Computed values

crystal	space group	system	functional	cell volume per atom [A^3/atom]	lab value
CaCuP	P6₃/mmc	-	PBE	18.6	-
KAgSe	P6₃/mmc	-	r2SCAN+rVV10	26.4	KAgSe (P4/nmm): volume = 25.84 Å³/atom (diffraction)
HgTeO₂F₄	P-1	-	r2SCAN+rVV10	14.6	-
V	Im-3m	-0.75% biaxial strain in the (110) plane	optB88-vdW	13.3	unstrained V (Im-3m): volume = 13.94 Å³/atom (diffraction)
Lu3YB4	R-3m	-	r2SCAN	15.6	-
ordered SrSe₀.₅S₀.₅	P4/mmm	-	PBEsol	28.3	-
K₂CuNbS₄	Fddd	-	r2SCAN	26.5	volume = 26.50 Å³/atom (diffraction)
K₄HI₃	Pm-3m	-	LDA	37.3	-
fcc Ir	Fm-3m	-	PET-MAD-S 1.6 (machine-learned potential)	14.3	volume = 14.15 Å³/atom (diffraction)
CuNiV2O6	P1	-	r2SCAN+U	9.9	-
Mg2NiAgSb2	P-4m2	-	LDA	19.5	-
TiMo₃	P4/mmm	-	LDA	15.0	-